Task: estimate the r2SCAN result for orthoferrite FeTbO₃.
Answer: AFM transition temperature TN with 4f local moments omitted 616 K, molecular-field ordering temperature without the contribution of the 4f moments 837 K, θCW without 4f moments -780 K, spin wave (SW) bandwidth WSW 96 meV and maximum magnon velocity 33 km s⁻¹

Q: What does HSE06 give for Sn on Si's site in amorphous Si4O5N2 (mean over sites) (remark: this method failed its lab check in oxides; a learned potential made the glass; HSE06 spreads holes too much in silica)?
A: The effective U for charge state -1 is -0.29 eV.

Q: What does r2SCAN+rVV10 give for As–Sb–Se glass (48 at.% As, 14 at.% Sb and 38 at.% Se) (remark: a learned potential made the glass)?
A: The ρ is 4.83 g/cm3.

Task: estimate the r2SCAN + SOC result for lanthanum copper tin selenide (LaCuSnSe₃) in Cmcm.
Answer: magnitude of the valence-band spin splitting 0.00 meV, valence-band spin-splitting strength αv 0.00 eV Å, spin-orbit-induced spin splitting in the conduction band 0.00 meV and conduction-band spin-splitting coefficient α 0.00 eV Å

Task: estimate the r2SCAN result for a (001) slab of lithium copper telluride (LiCuTe) in I4̄c2.
Answer: surface ionisation energy 4.45 eV

Task: estimate the r2SCAN result for Zr₅Rh₃ intermetallic in P6₃/mcm.
Answer: n(Zr 4d) per atom summed over filled states 3.0, band center ε_4d − EF of occupied Zr states -2.17 eV, n(Rh 4d) per atom summed over filled states 8.3 and band center ε_4d − EF of occupied Rh states -3.16 eV

Q: What does r2SCAN give for strontium nickel platinum germanide (SrNiPtGe₂) in I4̄m2?
A: The wavelength at the reflectance minimum is 600 nm and the dip reflectivity R_dip is 36 %.

Q: What does r2SCAN give for wurtz-stannite CdAg₂GeS₄ (calculated at 300 K)?
A: The heat-carrier mean free path (median) is 28 nm, the median group velocity vg of the heat carriers is 1.5 km s⁻¹ and the median τ of heat-carrying phonons is 16 ps.

Task: estimate the PET-OMat-S (machine-learned potential) result for a (001) slab of potassium gallium hydride (KGaH₂) in Cmcm (4.5 Å slab).
Answer: surface energy per unit area 0.37 J/m²

Q: What does r2SCAN give for MgThAsN in R3̄m?
A: The modulus of elasticity in shear is 56 GPa and the elastic modulus (E) is 139 GPa.

Task: estimate the r2SCAN result for CsCl-type FeTi.
Answer: L* (CIELAB colour) 81, redness (a*) 1, CIE b* -1 and chroma (C*ab) 1

Task: estimate the HSE06 result for Ni₆SiTe₂ in I4mm.
Answer: maximum absolute site-projected moment within Ni spheres 0.85 μB

Experiment gives Bi2Te3 (R-3m) a static permittivity of 290 (in the basal plane).
Q: What does r2SCAN and r2SCAN+rVV10 give for rhombohedral Bi₂Te₃?
A: The low-frequency dielectric constant is 74.1.

Measurements on MnAlGe (P4/nmm) find a volume of 15.15 Å³/atom (diffraction).
Task: estimate the PBEsol result for manganese aluminum germanide (MnAlGe) in I4mm.
Answer: volume per atom 12.8 Å3/atom

Q: What does r2SCAN give for lanthanum bismuth oxide (La₂BiO₅) in C2?
A: The m*h (18° off [101̄]) is 3.5 mₑ, the m*h (18° off [101]) is 4.3 mₑ and the hole effective mass along the b axis is 12 mₑ.

Task: estimate the r2SCAN+rVV10 result for HfNa₂GeTe₄ in P2/m.
Answer: energy above hull (E_hull) 22 meV atom⁻¹, atomisation energy per atom 3.70 eV/atom, mass density 5.88 g/cm3 and ΔHf (incl. SOC) -0.811 eV/atom

Q: What does PET-OMat-S (machine-learned potential) give for cesium lithium manganese iodide (Cs₂LiMnI₆) in P3̄m1?
A: The formation energy per atom is -1.16 eV/atom.

Q: What does r2SCAN+rVV10 give for ZnTe in P42/mnm?
A: The principal EFG component Vzz at the Zn site is 1.26 ×10²¹ V/m², the η of the EFG at Zn is 0.51, the magnitude of CQ(Zn) is 3.73 MHz, the highest ν_NQR(Zn) is 1.07 MHz, the principal EFG component Vzz at the Te site is -6.17 ×10²¹ V/m² and the η of the EFG at Te is 0.11.

Task: estimate the r2SCAN+rVV10 result for single-layer SnS₂/Mo(111) (remark: the sheet didn't stay whole).
Answer: unrelaxed interfacial cleavage energy 8.10 J/m², sheet-to-surface distance 0.935 Å, WF of the contact 4.13 eV and vacuum level (VL) shift due to the added sheet 1.79 eV

Q: What does GW (G₀W₀@HSE06) give for InHgAsSe in R3m?
A: The calculated minimum direct energy gap is 0.30 eV, the renormalisation factor Z at the valence-band maximum is 0.73 and the Z_CBM is 0.75.

Q: What does r2SCAN give for strontium hafnium vanadium oxide (SrHfV₂O₈) in C2/m?
A: The hole effective mass along the b axis is 1.3 mₑ, the m* of holes at 37° from the c-axis is 2.7 mₑ and the valence-band hole effective mass at an angle of 37° to the reciprocal axis a* is 9.0 mₑ.

In experiments on Hf2Ge (I4/mcm), the band gap is 0 eV (metallic, no gap).
Q: What does rMS-RPBEl give for Hf2Ge in I4/mcm?
A: The calculated electronic band gap is 0.00 eV.

Task: estimate the SevenNet-l3i5 (machine-learned potential) result for magnesium mercury oxide (MgHgO₂) in C2/c.
Answer: volume per atom 13.8 Å3/atom

Task: estimate the r2SCAN result for calcium hafnium oxide (Ca₂Hf₇O₁₆) in R3̄ (calculated at 600 K).
Answer: lattice heat conductivity 2.7 W/m-K, phonon thermal conductivity of the isotopically pure crystal 2.7 W/m-K, κ_lat (grain size 100 nm) 2.3 W/m-K, lattice contribution to the thermal diffusivity 0.84 mm²/s, constant-volume heat capacity 3.16 MJ/(m³ K) and heat-capacity-weighted relative anharmonic linewidth (% of phonon frequency) 6.1